Calculated properties

Task: estimate the HISS result for monoclinic Ti₃NiGe₂Si₂ (space group Pm, No. 6).
Answer: density of states N(E) averaged over approximately E_F ± 0.4 eV 0.373 states/eV per atom

Q: What does PBEsol give for tetragonal CrPt₃ (space group I4/mmm, No. 139) (↑↑↓↓ spin order)?
A: The density of states N(E) averaged over approximately E_F ± 0.4 eV is 1.074 states/eV per atom, the largest single-site spin moment (m_max) is 2.261 μB and the magnetic energy difference ΔE vs. the FM-start calculation is -37.76 meV per Cr atom.
Experimentally, CrPt3 (Pm-3m) has an ordered moment of 2.88 μB (for Cr, polarized neutron diffraction).

Task: estimate the LDA result for monoclinic ordered TaNbVAs₀.₅P₂.₅ (space group Cm, No. 8).
Answer: density of states N(E) averaged over approximately E_F ± 0.4 eV 0.342 states/eV per atom

Task: estimate the r2SCAN result for Pt_Pd (next to 4 Mg and 8 Pd) in tetragonal MgCoPd₆ (space group P4/mmm, No. 123) (on 1 of 24 sublattice sites).
Answer: density of states N(E) averaged over approximately E_F ± 0.4 eV 0.855 states/eV per atom, spin polarization near E_F -25.79 %, total spin magnetic moment of the cell 13.55 μB and largest single-site spin moment (m_max) 2.240 μB

Task: estimate the TM result for Si_Ge (site 1 of 2) in trigonal Sc₃UCo₆Ge₂ (space group P3m1, No. 156) (16.7% Si doping).
Answer: density of states N(E) averaged over approximately E_F ± 0.4 eV 1.056 states/eV per atom

Q: What does HSE12s give for V_Ni× (site 1 of 2) in hexagonal MnNi₆Zn (space group P6̄m2, No. 187) (24 atoms per supercell)?
A: The density of states N(E) averaged over approximately E_F ± 0.4 eV is 0.271 states/eV per atom, the spin polarization near E_F is -11.13 %, the total spin magnetic moment of the cell is 28.83 μB and the largest single-site spin moment (m_max) is 4.272 μB.

Task: estimate the r2SCAN result for Mo substituting for Nb (site 3 of 5) in Nb14VSn (space group P4/mmm) (1 in 28).
Answer: density of states N(E) averaged over approximately E_F ± 0.4 eV 1.076 states/eV per atom

Q: What does HSE12s give for SrLaIr4Ge4 (space group P4/mmm)?
A: The density of states N(E) averaged over approximately E_F ± 0.4 eV is 0.294 states/eV per atom.

Q: What does LDA give for CdHgSeS (space group R3m) (1 + 1 superlattice)?
A: The density of states N(E) averaged over approximately E_F ± 0.4 eV is 0.415 states/eV per atom.

Task: estimate the r²SCAN-L result for monoclinic W₂IrPt (space group P2/m, No. 10) (superlattice with a 2 + 2 repeat).
Answer: density of states N(E) averaged over approximately E_F ± 0.4 eV 0.528 states/eV per atom

Q: What does LDA give for tetragonal NbWRu₆Si₄ (space group I4/mmm, No. 139) (pressure: 2 GPa)?
A: The density of states N(E) averaged over approximately E_F ± 0.4 eV is 0.501 states/eV per atom.

Q: What does HLE17 give for monoclinic HfZrNiSi₃ (space group Pm, No. 6)?
A: The density of states N(E) averaged over approximately E_F ± 0.4 eV is 0.653 states/eV per atom.